{"formula": "Ba6O5F", "sg": "C2/m", "xc": "hybrid DFT (HSE06)", "mean density of states in a window of roughly ±0.4 eV centred on E_F [states/eV per atom]": 0.170}
{"formula": "Pd3SbTe", "sg": "#26", "xc": "DFT (r2SCAN)", "5s-projected electron count per Te site in the occupied bands": 1.8, "tellurium 5s band centre (filled states only, Fermi level at zero) [eV]": -12.12, "5p-projected electron count per Te site in the occupied bands": 4.1, "tellurium 5p band centre (filled states only, Fermi level at zero) [eV]": -3.85}
{"formula": "V3Mn4Ga", "sg": "#47", "xc": "DFT (r2SCAN)", "shear elastic modulus [GPa]": 76.9, "Young's modulus [GPa]": 181, "Poisson coefficient": 0.17, "density ρ [g cm⁻³]": 6.76, "B [GPa]": 92.5, "universal anisotropy index A^U": 0.60}
{"formula": "Lu6O3N2", "sg": "C2/m", "case": "-1.5% biaxial strain in the (100) plane", "xc": "DFT (PBEsol)", "mean density of states in a window of roughly ±0.4 eV centred on E_F [states/eV per atom]": 0.311, "strain energy [meV/atom]": 6.274, "average in-plane normal stress (+ tensile, − compressive) [GPa]": -4.867}
{"formula": "CaCdO2", "sg": "#129", "case": "2 + 2 superlattice", "xc": "GW (G₀W₀@r2SCAN)", "calculated E_gap [eV]": 2.47, "experiment": "Cd0.5Ca0.5O (alloy, Fm-3m): optical gap = 2.83 eV"}
{"formula": "La2CuGa3", "sg": "Fmmm", "xc": "DFT (r2SCAN)", "absorption cross section per unit volume of a small sphere in water from 400 to 700 nm [μm²/μm³]": 18, "absorption cross section per unit volume of a small sphere in water from 700 to 1350 nm [μm²/μm³]": 8.3}
{"formula": "Er2Cu2In", "sg": "P4/mbm", "xc": "DFT (r2SCAN)", "main component V_zz of the EFG tensor at Cu [×10²¹ V/m²]": 4.27, "η of the EFG at Cu": 0.84, "Cu quadrupolar coupling magnitude [MHz]": 22.7, "highest ν_NQR(Cu) [MHz]": 12.6, "main component V_zz of the EFG tensor at In [×10²¹ V/m²]": 9.95, "η of the EFG at In": 0.00}
{"formula": "Ta2Nb9 (001)", "sg": "#12", "case": "18.6 Å film", "xc": "HSEsol", "WF [eV]": 3.91}
{"formula": "Sr3Ag3Zn", "sg": "#12", "xc": "DFT (r2SCAN)", "DOS at the Fermi level [per eV per atom]": 0.46}
{"formula": "LaSn (110)", "sg": "#63", "case": "La termination above Sn", "xc": "DFT (r2SCAN)", "direction-averaged surface stress (tensile positive) [N/m]": 0.7}
{"formula": "Y2PdPt4Si3", "sg": "#115", "xc": "DFT (r2SCAN)", "resistivity–mean free path product along the worst axis [×10⁻¹⁶ Ω m²]": 41.6}
{"formula": "AgRa2ReO6", "sg": "#225", "xc": "DFT (PBEsol)", "effective mass of electrons [m_e]": 3.36}
{"formula": "La2Rh3IrSb4", "sg": "#115", "case": "Ir-193 Mossbauer data", "xc": "DFT (r2SCAN)", "Ir IS vs. Ir metal [mm/s]": -0.95}
{"formula": "CaSnS2", "sg": "#123", "xc": "optB88-vdW", "lowest zone-center optical phonon frequency (negative if imaginary) [1/cm]": 65.12}
{"formula": "Hg5Br2", "sg": "#12", "xc": "r2SCAN+rVV10", "density ρ [g cm⁻³]": 9.85, "E_compound − E_competing phases [meV/atom]": 57, "atomization energy per atom [eV per atom]": 1.18, "D(E_F) [per eV per atom]": 0.06}
{"formula": "Cs3SmEr2Se6", "sg": "C2/m", "xc": "r2SCAN+rVV10", "electron effective mass m_e* along the a direction [m_e]": 0.43, "electron effective mass m_e* along the b direction [m_e]": 0.43, "m_e* (⊥ ab) [m_e]": 0.56}
{"formula": "Au3Cu2Sn", "sg": "#155", "xc": "DFT (PBEsol)", "heat of formation [eV per atom]": 0.05}
{"formula": "Y2In3Al3", "sg": "#47", "xc": "DFT (r2SCAN)", "elastic stiffness constant C11 [GPa]": 129, "elastic stiffness constant C12 [GPa]": 39.6, "elastic stiffness constant C13 [GPa]": 36.5, "elastic stiffness constant C22 [GPa]": 129, "elastic stiffness constant C23 [GPa]": 37.3, "elastic stiffness constant C33 [GPa]": 129}
{"formula": "TiRh2Ga", "sg": "Fm-3m", "xc": "r2SCAN+SOC", "mean density of states in a window of roughly ±0.2 eV centred on E_F [states/eV per atom]": 0.775}
{"formula": "LaIrCu", "sg": "Imma", "xc": "DFT (r2SCAN)", "calculated E_gap [eV]": 0.00}
{"formula": "amorphous Ge0.07Te0.24Se0.69", "xc": "r2SCAN+rVV10", "remark": "a learned potential made the glass", "density ρ [g cm⁻³]": 4.654, "Young's modulus [GPa]": 14.317, "mean coordination number": 2.193, "average bond length d_avg [Å]": 2.477, "formation energy per atom (E_form) [eV per atom]": 0.035}
{"formula": "α-Zn2V2O7", "sg": "C2/c", "case": "N on O's site, site 8f at 0.22 0.27 0.36, in the growth that favours it most", "xc": "r2SCAN with HSE06 band edges", "defect formation energy of the +1 charge state for E_F at the valence band edge [eV]": 2.49, "defect formation energy of the 0 charge state for E_F at the valence band edge [eV]": 3.53, "defect formation energy of the -1 charge state for E_F at the valence band edge [eV]": 5.46}
{"formula": "Cd2LaS3", "sg": "#164", "xc": "DFT (PBEsol)", "mean density of states in a window of roughly ±0.2 eV centred on E_F [states/eV per atom]": 0.390, "G_VRH [GPa]": 27.16, "E_VRH [GPa]": 71.60, "c11 [GPa]": 93.47, "c12 [GPa]": 43.12, "c13 [GPa]": 52.08}
{"formula": "Bi2AmO4At", "sg": "#123", "xc": "DFT (r2SCAN)", "maximum integrated spin magnetization within an atomic sphere [Bohr magnetons]": 5.54}
{"formula": "CaGa2Al2", "sg": "#139", "xc": "DFT (r2SCAN)", "incompressibility [GPa]": 66}
{"formula": "ZnMn(CO3)2", "sg": "R-3", "xc": "r2SCAN+U", "bandgap pressure coefficient α_P [meV/GPa]": -14.0, "calculated bandgap volume deformation potential α_V [eV]": 1.65, "calculated direct-gap volume deformation potential a_V [eV]": 1.64, "logarithmic derivative of the magnetic moment with respect to volume": 0.04, "B [GPa]": 118}
{"formula": "Ti5Cr7", "sg": "#164", "xc": "DFT (r2SCAN)", "Fermi-level DOS projected onto Ti 3d orbitals (per eV per Ti atom)": 0.69, "Fermi-level DOS projected onto Cr 3d orbitals (per eV per Cr atom)": 0.61}
{"formula": "NbPt6In", "sg": "P4/mmm", "xc": "DFT (r2SCAN)", "shortest Nb–Pt distance [Å]": 2.76, "Pt–Pt nearest-neighbor distance [Å]": 2.76, "shortest Pt–In distance [Å]": 2.83}
{"formula": "Pd3Pt2AuIn6", "sg": "#71", "xc": "optPBE-vdW", "mean density of states in a window of roughly ±0.4 eV centred on E_F [states/eV per atom]": 0.347}
{"formula": "Fe3Rh2Ga (010)", "sg": "#71", "case": "slab: large", "xc": "DFT (r2SCAN)", "E_ads(O) from r2SCAN [eV]": -0.96}
{"formula": "In5P4Sb", "sg": "#119", "case": "-3% biaxial strain in the (001) plane", "xc": "GFN1-xTB (tight binding)", "remark": "without LO-TO splitting", "ω_max(Γ) [1/cm]": 362}
{"formula": "Sc(SeO3)Cl (010)", "sg": "#62", "xc": "r2SCAN+rVV10", "surface semi-local DFT electron affinity (EA) [eV]": 3.54, "E_vac − E_VBM (semilocal DFT) [eV]": 7.90}